First-principles data

r²SCAN+rVV10 predicts that rhombohedral In$_3$S$_4$ (R-3m) has a C$_{11}$ of 111 GPa, a C$_{12}$ of 46.0 GPa, a C$_{13}$ of 21.9 GPa, a C$_{33}$ of 46.9 GPa, a C$_{44}$ of 13.2 GPa and a C$_{14}$ of 0.6 GPa. DFT (r2SCAN) predicts that Mg$_2$Ni$_3$Si Laves phase has a Ni 3d electron count per atom (filled states) of 9.0, a DOS-weighted average of E − E$_F$ over occupied Ni 3d states of -2.01 eV, a Si 3p electron count per atom (filled states) of 3.5 and a DOS-weighted average of E − E$_F$ over occupied Si 3p states of -4.34 eV. r²SCAN+U predicts that orthorhombic CsMn$_2$V$_2$O$_7$Cl (Pma2) has a total magnetic moment per atom of 0.0 Bohr magnetons per atom. DFT (r2SCAN) gives monoclinic EuMoO$_4$F (P2$_1$/c) an E$_{hull}$ of 0.0 meV per atom, a cohesive energy per atom of 5.67 eV per atom and a mass density of 5.38 g/cc. DFT (r2SCAN) predicts that BAl2P3 (Immm) has a lowest zone-center optical phonon frequency (negative if imaginary) of -507.2 cm^-1. DFT-PBE gives trigonal EuMg$_2$Sb$_2$ (P-3m1) a total magnetic moment per atom of 1.4 Bohr magnetons per atom. Experimentally, it has a saturation moment per atom of 1.4 μB (trigonal CaAl2Si2-type, single crystal, in a saturating field, 1.8 K, isothermal magnetization up to 5.5 T). DFT (r2SCAN) predicts that hexagonal Y$_3$Sc$_3$IrSi$_2$ (P-62m) has an imaginary part of the dielectric constant due to interband transitions at 3 eV of 11 and an imaginary part of the dielectric constant due to interband transitions at 5 eV of 7.2. DFT (r2SCAN) gives cubic Cs$_2$SiF$_6$ (Fm-3m) a mean onsite force constant of the cesium atoms of 35 N/m, a mean onsite force constant of the silicon atoms of 626 N/m and a mean onsite force constant of the fluorine atoms of 169 N/m. DFT (r2SCAN) gives CuAgSn4 (C2/c) an imaginary part of the dielectric constant due to interband transitions at 3 eV of 11 and an imaginary part of the dielectric constant due to interband transitions at 5 eV of 3.5. DFT (r2SCAN) predicts that triclinic YCoSn$_2$ (P-1) has an atomic volume of 22 A^3/atom. PET-OMat-S+D3(BJ) (machine-learned potential) predicts that LaScSe3 (Pnma) has an arithmetic mean of the Voigt and Reuss shear moduli of 29.99 GPa, a Hill-averaged Young's modulus of 77.83 GPa, a Poisson's ratio (Voigt–Reuss–Hill average) of 0.297, a longitudinal acoustic velocity (polycrystalline average) of 4.318 km s⁻¹, a transverse elastic wave velocity in the polycrystal of 2.318 km s⁻¹ and a Θ$_D$ (elastic) of 263.4 K. OFR2 predicts that cubic UCo$_2$ (Fd-3m) has a DOS within ~0.2 eV of E$_F$ of 1.850 states/eV per atom and a maximum spin magnetic moment on a single atom of 0.000 μB. DFT (r2SCAN) gives Cs2NaVClF5 (I4mm) (spins alternating (001) planes) a theoretical E$_g$ of 1.2 eV. DFT (r2SCAN) gives cubic HfRuIrZn (F-43m) a NN Hf–Ir separation of 2.71 Å, a NN Hf–Ru separation of 2.71 Å and a NN Ru–Zn separation of 2.71 Å. r²SCAN + spin-orbit coupling predicts that valence-band holes in rhombohedral NaSmTe$_2$ (R-3m) (remark: The undoped crystal's own electrons and holes change the coefficient by 10 μV/K or more up to 10¹⁸ per cm³ at 900 K, and the second set's often at heavier doping and lower temperature too. Those values hang on the gap, and on giving electrons and holes the same relaxation time. r2SCAN usually makes a gap too narrow. In the DFT code and without spin-orbit coupling, HSE06 gives these bands a gap of 1.72 eV) has a Seebeck coefficient α for a doping density of 1e+18/cm³ at 900 K of 597 uV/K, a Seebeck coefficient α for a doping density of 1e+19/cm³ at 900 K of 423 uV/K, a Seebeck coefficient α for a doping density of 1e+20/cm³ at 900 K of 237 uV/K and a Seebeck coefficient α for a doping density of 1e+21/cm³ at 900 K of 80 uV/K. r²SCAN+U predicts that cubic Fe$_3$B$_7$O$_{13}$I (F-43c) has an E$_{hull}$ of 6 meV per atom, a mass density of 4.21 g/cc and a ΔH$_f$ (incl. SOC) of -2.330 eV per atom. r²SCAN+rVV10 with HSE06 band edges gives BeTe(100) [F-43m] on top of MgF$_2$(100) [P4$_2$/mnm] a hole barrier from the film into the substrate of 7.25 eV and an electron barrier from the substrate into the film of 0.00 eV. r²SCAN+rVV10 predicts that monoclinic BaCuSbTe$_3$ (P2$_1$/m) has a theoretical E$_g$ of 0.6 eV. r²SCAN+rVV10 gives triclinic NH$_4$Al$_6$(C$_3$H$_6$ON$_5$)F$_{20}$·H$_2$O (P1) an atomic volume of 9 A^3/atom. SevenNet-0 (machine-learned potential) gives tetragonal Zr$_4$PtIn$_3$ (P4/mmm) an atomic volume of 21 A^3/atom. r²SCAN with HSE06 band edges gives substitutional Se on the P site (Se$_{\mathrm{P}}$) in monoclinic Ag$_2$P$_3$ (C2/m) (8j site at (0.17, 0.38, 0.68), most favorable growth conditions for the defect) a defect formation energy at the valence band maximum (q = +1) of 0.51 eV, a defect formation energy at the valence band maximum (q = 0) of 1.31 eV and a defect formation energy at the valence band maximum (q = -1) of 2.29 eV. r²SCAN+rVV10 shifted to the HSE06 gap predicts that C10H8MnN14 (P-1) has a static refractive index n(0) of 1.87, an ion-clamped dielectric constant of 3.51, a n at 589 nm of 1.94, an optical birefringence (λ → ∞) of 0.484, an optical anisotropy Δn (589 nm) of 0.537 and an Abbe number (ν$_d$) of 18. HSE06+D3(BJ) gives HfZrSe2Te2 (P-3m1) (+1% biaxial strain in the (0001) plane) a DOS within ~0.2 eV of E$_F$ of 0.170 states/eV per atom, an elastic strain energy of 2.067 meV per atom and a mean in-plane stress σ$_∥$ (positive = tensile) of 1.017 GPa. DFT (r2SCAN) predicts that cubic Cu$_4$AuBi (F-43m) has an abs. cross section per particle volume (small sphere in water, 400–700 nm) of 17 μm²/μm³ and an abs. cross section per particle volume (small sphere in water, 700–1350 nm) of 2.7 μm²/μm³. DFT (r2SCAN) gives tetragonal La$_4$Sn$_2$C (I4/mmm) (remark: metallic, and in good metals electrons carry most of the heat) a K/G of 1.78, a longitudinal sound velocity of 4.01 km s⁻¹, a speed of sound (transverse waves) of 2.27 km s⁻¹, an average speed of sound of 2.53 km s⁻¹, a Debye characteristic temperature of 238 K and a minimum lattice thermal conductivity of 0.47 W/(m K). r²SCAN+rVV10 shifted to the HSE06 gap predicts that tetragonal Ba$_4$Ga$_4$SnSe$_{12}$ (P-42$_1$c) has a RI at 589 nm (polarization ⊥ c) of 2.62 and a n$_c$(589 nm) of 2.72. r²SCAN+rVV10 predicts that rhombohedral Sb$_4$Te$_2$S (R-3m) has an electric field gradient V$_{zz}$ at S of -0.42 ×10²¹ V/m², a S-site field-gradient asymmetry parameter of 0.00, an abs(C$_Q$) for S of 0.710 MHz and a highest NQR transition frequency for S of 0.355 MHz. DFT (r2SCAN) gives delta-LaB$_3$O$_6$ a C$_{46}$ of -1.2 GPa. r²SCAN+rVV10 predicts that the monoclinic LaTaO$_4$ (001) surface (3.8-Å-thick slab) has a valence band maximum below the vacuum level of 6.2 eV. r²SCAN+rVV10 gives AuBi2 (Fm-3m) a density of states at the Fermi level with spin-orbit coupling of 0.28 per eV per atom. DFT (r2SCAN) gives monoclinic Zr$_3$CN$_2$ (C2/c) a C$_{11}$ of 469 GPa, a C$_{12}$ of 132 GPa, a C$_{13}$ of 144 GPa, a C$_{22}$ of 481 GPa, a C$_{23}$ of 149 GPa and a C$_{33}$ of 463 GPa. DFT (r2SCAN) gives UPd5Al2 (I4/mmm) an unscreened free-carrier plasma energy ħω_p of 3.46 eV, a smallest principal value of unscreened ħω_p of 2.68 eV, a position of the lowest plasmon resonance of 12.39 eV, a fraction of incident sunlight absorbed by an opaque specimen of 47 %, a VLT (10 nm film) of 26 % and a bandwidth of hyperbolic dispersion of 0.00 eV.